## Li2O (Pnma), +0.5% uniaxial strain along [010]
PBEsol results
lowest q = 0 optical phonon frequency ν_opt (minus sign if imaginary): 156.6 cm-1
direction-averaged optical dielectric constant: 3.095
isotropically averaged refractive index n(λ → ∞): 1.759
experimental value: unstrained Li2O (Fm-3m): electronic permittivity = 2.68 (infrared reflectivity); unstrained Li2O (antifluorite (C1), Fm-3m): refractive index = 1.644 (at 589 nm)

## Co₂Mn₃O₈(010) surface (Pmn2₁), against: water
HSE06, as a correction to r²SCAN results
remark: a learned potential puts a cut that couldn't be used 0.15 J/m² lower
surface HSE06 ionization potential: 7.27 eV
surface EA (HSE06): 5.04 eV